Simulation summary

cubic InP in F-43m, -1.2% uniaxial strain along [111]; SevenNet-l3i5+D3(BJ) (machine-learned potential); volume 25.4 A^3/atom; vs experiment: unstrained InP (F-43m): volume 25.27 Å³/atom (diffraction)
ordered CoTe0.75Se0.25 in Pmm2; r²SCAN+rVV10; volume 17.6 A^3/atom
Zr2N2S in P-3m1, at 8 GPa; MS2; volume 13.9 A^3/atom; vs experiment: Zr2N2S (P-3m1) at ambient pressure: volume 14.43 Å³/atom (diffraction)
ordered Ti0.5Zr0.5O2 in R-3m, at 6 GPa; SevenNet-0 (machine-learned potential); volume 10.1 A^3/atom
CaRu2Si2 in I4/mmm; r²SCAN+rVV10; volume 16.7 A^3/atom
SrAl2ThO6 in P4/mmm; r2SCAN meta-GGA; volume 10.7 A^3/atom
Zr2RuC in P6_3/mmc; r2SCAN meta-GGA; volume 15.6 A^3/atom
Pd in Fm-3m, at 6 GPa; r2SCAN meta-GGA; volume 14.5 A^3/atom; vs experiment: Pd (Fm-3m) at ambient pressure: volume 14.75 Å³/atom (diffraction)